r2SCAN predicts that lanthanum iridium boride (La2Ir9B6) [P6/mmm, no. 191] (remark: metallic, and in good metals electrons carry most of the heat) has a bulk over shear modulus of 1.85, a longitudinal sound speed of 5.45 km/s, a transverse sound speed of 3.05 km/s, a mean sound speed of 3.40 km/s, a Debye temperature of 418 K and a minimum lattice thermal conductivity of 1.1 W/(m K). HSE06 predicts that MgSO4 [I-4, no. 82] (under uniaxial strain of +1% in the [001] direction, other dimensions fixed) has a theoretical smallest direct gap of 7.381 eV, an energy relative to the unstrained cell of -0.241 meV/atom and a uniaxial stress, positive in tension of 0.341 GPa. r2SCAN+rVV10 predicts that C10H15NO2 [P-1, no. 2] has a mean Bader charge (C) of 0.09 e, a mean Bader charge (H) of 0.03 e, a mean Bader charge (O) of -0.63 e and a mean Bader charge (N) of -0.10 e. r2SCAN+rVV10 with HSE06 band edges gives substitutional lithium on the zinc site (Li_Zn) in zinc telluride (ZnTe) (at the defect's most favorable μ limit) a formation energy with Fermi level at valence band top (charge 0) of 0.91 eV and a formation energy with Fermi level at valence band top (charge -1) of 0.98 eV. r2SCAN gives rock-salt NbC [Fm-3m] a density of 7.74 g/cm³, an energy above competing phases of 7 meV/atom, a cohesive energy of 7.66 eV/atom and a states at Fermi level of 0.35 per eV per atom. In the lab, it shows a density of 7.8 g/cm³ (298 K) and a cohesive energy of 384 kcal/mol. r2SCAN+U predicts that lithium cobalt tin oxide (Li4Co5SnO12) [C2/m, no. 12] has a volume of 9.3 Å³ per atom. PBEsol predicts that Ba [Im-3m, no. 229] has a volume of 58.0 Å³ per atom. In the lab, it shows a volume of 62.50 Å³/atom (5 K, diffraction). r2SCAN gives Sc4AsTe2S [P2/m, no. 10] an interband ε2 (0.5 eV) of 42, an interband ε2 (0.75 eV) of 12, an interband ε2 (1 eV) of 5.7, an interband ε2 (1.25 eV) of 6.1, an interband ε2 (1.5 eV) of 11 and an interband ε2 (2 eV) of 9.4. r2SCAN predicts that FeAgAl2 [P4/mmm] has a field gradient Vzz (Fe) of 3.66 ×10²¹ V/m², a field gradient's asymmetry (Fe) of 0.00, a field gradient Vzz (Ag) of -1.22 ×10²¹ V/m², a field gradient's asymmetry (Ag) of 0.00, a field gradient Vzz (Al) of 0.89 ×10²¹ V/m² and a field gradient's asymmetry (Al) of 0.00. r2SCAN gives a (110)-oriented surface of barium indium iridium oxide (Ba4InIr3O12) [C2/m, no. 12] (terminated by a half layer of In over Ba, O, 2 O, BaO and 2 O) a work function of 3.66 eV. PET-OMat-S (machine-learned potential) gives Ti3Fe4Ga intermetallic [P4/mmm, no. 123] (+3% isotropic strain within the (001) plane) an energy relative to the unstrained cell of 23.95 meV/atom and a mean in-plane stress, positive in tension of 9.574 GPa. PET-MAD-S 1.6 (machine-learned potential) predicts that Ba3Ag2Bi4 intermetallic [C2/m, no. 12] has a formation energy of -0.76 eV per atom. r2SCAN gives Ca(OH)F [Pmn21, no. 31] an energy above hull of 17 meV/atom, a cohesive energy of 4.87 eV/atom and a density of 2.60 g/cm³. PBEsol predicts that Hg3Zn5S6Te2 [P3m1, no. 156] (+0.5% [0001] uniaxial strain) has a volume of 23.6 Å³ per atom. r2SCAN shifted to the HSE06 gap gives CsH2PO4 [P21/c] an onset of direct absorption at 1 per μm of 8.25 eV, a theoretical onset above band gap of 1.19 eV, an onset of direct absorption at 10 per μm of 9.00 eV, a direct absorption at 589 nm of 0.00 per μm and an efficiency of an ideal solar cell 0.5 μm thick by direct absorption of 0.0 %. r2SCAN gives NiHg8 [I4/mmm] (on the lattice of NiAu8) a density of states within about 0.2 eV of the Fermi level of 0.382 states/eV per atom. r2SCAN gives Ni2In intermetallic [Cmcm, no. 63] (+1.5% [100] uniaxial strain) a density of states within about 0.2 eV of the Fermi level of 0.687 states/eV per atom, an energy relative to the unstrained cell of 0.457 meV/atom and a uniaxial stress, positive in tension of 0.823 GPa. r2SCAN with spin–orbit coupling gives cobalt germanide (Co7Ge4) [P-6m2, no. 187] a magnetic anisotropy constant of 0.61 MJ/m³ and a magnetic anisotropy energy of 0.13 meV per magnetic atom. PBEsol gives Cu2CdPbS2Se2 [Fmm2, no. 42] a lowest optical phonon at the zone centre (negative if imaginary) of 52.27 cm⁻¹. r2SCAN predicts that lithium manganese sulfide (Li2MnS3) [C2/m, no. 12] has a hole mass (along b) of 0.76 m_e, a hole mass (at 6° from the normal to the bc plane) of 0.79 m_e and a hole mass (at 6° from c) of 1.4 m_e. r2SCAN gives NdAlGe2O7 [P21/c, no. 14] (300 K) a lattice thermal conductivity (a) of 5.7 W/(m K), a lattice thermal conductivity (b) of 7.5 W/(m K) and a lattice thermal conductivity (c) of 5.3 W/(m K). r2SCAN+rVV10 gives K2Eu2BiSb [P4mm] an energy above hull of 66 meV/atom, a cohesive energy of 2.84 eV/atom, a density of 4.72 g/cm³ and a formation energy with spin-orbit coupling of -0.836 eV/atom. r2SCAN predicts that a (110)-oriented surface of cesium mercury aluminum telluride (CsHgAlTe3) [C2/c, no. 15] has a surface energy of 0.21 J/m². r2SCAN+rVV10 with HSE06 band edges predicts that YNiSb (110) covered by B4C (010) has a valence offset (film less substrate) of -1.23 eV and a conduction offset (film less substrate) of 2.15 eV. r2SCAN+U+rVV10 shifted to the HSE06 gap gives K2VCl4F2 [C2/m] an onset of direct absorption at 1 per μm of 3.64 eV, a theoretical onset above band gap of 0.63 eV, an onset of direct absorption at 10 per μm of 3.95 eV, a direct absorption at 589 nm of 0.00 per μm and an efficiency of an ideal solar cell 0.5 μm thick by direct absorption of 0.9 %. r2SCAN predicts that strontium tantalum fluoride (SrTa2F11) [Ibam, no. 72] has a quadrupole coupling size (Ta) of 1845 MHz and a highest NQR line (Ta) of 375 MHz. r2SCAN gives ZrCu2 intermetallic [P6/mmm, no. 191] a states at the Fermi level of 0.43 per eV per atom. r2SCAN+rVV10 gives lead indium uranium chloride (PbIn2UCl8) [P2/m, no. 10] a site moments (U) of 1.88 μB. r2SCAN with spin–orbit coupling gives C14H14O5 [P-1, no. 2] a valence spin splitting of 0.00 meV, a valence spin splitting coefficient α of 0.00 eV Å, a conduction spin splitting of 0.00 meV and a conduction spin splitting coefficient α of 0.00 eV Å. LDA gives WSn2O6 [P42/mnm] a density of states within about 0.4 eV of the Fermi level of 0.291 states/eV per atom. r2SCAN shifted to the HSE06 gap predicts that SnGeO3 [R-3] has a refractive index at long wavelengths of 1.96, an electronic permittivity of 3.84, a refractive index at 589 nm of 2.03, a birefringence at long wavelengths of 0.005, a birefringence at 589 nm of 0.001 and a Abbe number of 18. G0W0@r2SCAN (with r2SCAN's spin-orbit coupling added) gives Ac4Sb3F3 [R-3m, no. 166] a theoretical least direct gap by G0W0 with spin-orbit coupling of 1.18 eV and a theoretical excess of the least direct gap over the band gap by G0W0 with spin-orbit coupling of 0.58 eV.